With PBEsol with the coupling to phonons, we obtain for tetragonal LaCuSb$_2$ in P4/nmm an electronic specific heat coefficient γ of 4.36 mJ/(mol K²). Experimentally, it has a Sommerfeld coefficient of 4.64 mJ/(mol K²) (by relaxation calorimetry, on a single crystal).
With PBEsol with the coupling to phonons, we obtain for tetragonal LuNi$_2$B$_2$C (lutetium nickel borocarbide) in I4/mmm an electronic specific heat coefficient γ of 14.92 mJ/(mol K²). Experiment gives it a Sommerfeld coefficient of 20.58 mJ/(mol K²) (at low temperatures, by heat capacity in 9 T, on a polycrystal).